Simulation summary

formula	symmetry	case	experiment	theory	result
CuCo3(PO4)4	Pm	-	-	r2SCAN+U	theoretical direct gap Eg^dir 0.56 eV
hexagonal GdH₃	P3̄c1	-	GdH3 (P-3c1): optical gap 2.55 eV (at an unstated temperature, by optical transmission, on a film)	hybrid DFT (HSE06)	theoretical direct gap Eg^dir 0.49 eV
FrPH₄	Cmcm	-	-	hybrid DFT (HSE06)	theoretical direct gap Eg^dir 3.36 eV; bandgap calculated with spin–orbit coupling (SOC) 3.24 eV; theoretical SOC-corrected minimum direct gap 3.36 eV
GeAsSe	Pnna	-	-	GW (G₀W₀@r2SCAN)	theoretical direct gap Eg^dir 2.64 eV; Z(VBM) 0.76; QP weight at the CBM 0.78; bandgap calculated with spin–orbit coupling (SOC) 2.52 eV; theoretical SOC-corrected minimum direct gap 2.62 eV
C₂₄H₂₀O₁₀S₂	P1̄	-	-	hybrid DFT (HSE06)	theoretical direct gap Eg^dir 3.24 eV; bandgap calculated with spin–orbit coupling (SOC) 3.22 eV
C₁₀H₁₆Cl₂Si₂	P2₁/c	-	-	hybrid DFT (HSE06)	theoretical direct gap Eg^dir 5.30 eV; bandgap calculated with spin–orbit coupling (SOC) 5.30 eV
ZrGeTe4	Cmc21	on the r2SCAN+rVV10 structure	-	TASK	theoretical direct gap Eg^dir 0.88 eV
BaScNpO6	P-31c	-	-	hybrid DFT (HSE06)	theoretical direct gap Eg^dir 3.12 eV; bandgap calculated with spin–orbit coupling (SOC) 2.81 eV; theoretical SOC-corrected minimum direct gap 2.81 eV
CsTcH₂Br₈	P1̄	-	-	hybrid DFT (HSE06)	theoretical direct gap Eg^dir 0.99 eV
thiourea (CH4N2S)	Pnma	-	-	hybrid DFT (HSE06)	theoretical direct gap Eg^dir 4.46 eV; bandgap calculated with spin–orbit coupling (SOC) 4.42 eV
Cu9Sc5Se12	P2	-	-	hybrid DFT (HSE06)	theoretical direct gap Eg^dir 1.55 eV
β-Zn2V2O7	C2/m	-	-	hybrid DFT (HSE06)	theoretical direct gap Eg^dir 3.81 eV; bandgap calculated with spin–orbit coupling (SOC) 3.58 eV
Cu2MnBr4	I-42m	-	-	r2SCAN+U+rVV10	theoretical direct gap Eg^dir 1.59 eV
lithium niobite (LiNbO₂)	-	-	-	hybrid DFT (HSE06)	theoretical direct gap Eg^dir 2.44 eV; D_calc 5.81 g cm⁻³; energy relative to the most stable decomposition products -118 meV per atom
Ca₂(BO₃)Cl	P2₁/c	-	-	hybrid DFT (HSE06)	theoretical direct gap Eg^dir 6.47 eV; bandgap calculated with spin–orbit coupling (SOC) 6.33 eV
C₁₈H₁₂Lu₂O₁₄	P1̄	-	-	hybrid DFT (HSE06)	theoretical direct gap Eg^dir 4.33 eV; bandgap calculated with spin–orbit coupling (SOC) 4.31 eV